Calculated properties

crystal	symmetry	system	experimental value	theory	volume [Å³ per atom]
orthorhombic Y2ScInN4	Cmmm, No. 65	(001) in-plane biaxial strain of +2.4%	-	PET-OMat-S (machine-learned potential)	14.1
orthorhombic Ta4VW	Pmmm, No. 47	superlattice with a 1 + 1 repeat	-	r²SCAN+D3(BJ)-ATM	16.8
triclinic C24H22FeN4O2	P-1, No. 2	-	-	r²SCAN+rVV10	8.9
monoclinic AlTe	C2/m, No. 12	-	-	rMS-RPBEl	24.7
monoclinic TaPt5	C2/m, No. 12	-	-	r2SCAN	15.5
trigonal Ba2MnZnO2SeS	P3m1, No. 156	moments aligned ferromagnetically	-	r2SCAN	22.7
monoclinic Ti2Pt6CuAg3	Cm, No. 8	-	-	r²SCAN+SOC	15.3
tetragonal Pt2RhSn	P4/mmm, No. 123	-	-	r2SCAN	15.8
monoclinic CdHgZnSe3	Cm, No. 8	-	-	Hartree-Fock	29.3
cubic Rb2SeBr6	Fm-3m, No. 225	-	-	r²SCAN+rVV10	31.8
rhombohedral Y2MnTe4	R-3m, No. 166	-	-	r²SCAN+rVV10	31.6
cubic NaCu3Co4O12	Im-3, No. 204	-	-	r²SCANh	8.6
monoclinic TaVSe3	C2/m, No. 12	-	-	r²SCAN+rVV10	21.0
Rh3Ir	Pm-3m	-	-	r2SCAN	13.8
Tl9CeTe6	I4/m	-	-	r²SCAN+rVV10	32.9
monoclinic PdAg5Au2	Cm, No. 8	-	-	r2SCAN	17.0
trigonal AlGaSi2O6	P31m, No. 157	-	-	rMS-RPBEl	11.7
hexagonal TiRuP	P-62m, No. 189	-	-	MACE-MPA-0 (machine-learned potential)	13.8
rhombohedral Sn3Se4	R-3m, No. 166	-	-	r²SCAN+rVV10	26.4
tetragonal VMo5Ge2	P-4m2, No. 115	-	-	PBEsol	14.5
monoclinic Yb3YS6	P2_1/m, No. 11	-	-	r2SCAN	22.5
trigonal Th2PaAuAs2	P-3m1, No. 164	-	-	r²SCAN+rVV10	26.4
Cs3SrAs2O6	P-3m1	-	-	r2SCAN	22.4
Sr4O3	P-43m	-	-	TM	26.4
trigonal Rb3AmV2O8	P-3m1, No. 164	-	-	r2SCAN	18.1
monoclinic Fe2GeI8	C2/m, No. 12	-	-	r²SCAN+U+rVV10	39.0
trigonal Pb2I3Cl	P-3m1, No. 164	-	-	r²SCAN+rVV10	40.5
tetragonal K2BaOsO4	I-4m2, No. 119	-	-	r2SCAN	17.6
rhombohedral Ba3Cr2O8	R-3m, No. 166	-	volume 15.68 Å³/atom (296 K, diffraction)	HSE06+D3	15.2
monoclinic AlWO4	C2/m, No. 12	-	volume 9.78 Å³/atom (diffraction)	r2SCAN	9.9
tetragonal Rb4IrO5	I4, No. 79	-	-	r2SCAN	19.9
monoclinic GaVO4	C2/m, No. 12	-	-	r2SCAN	11.3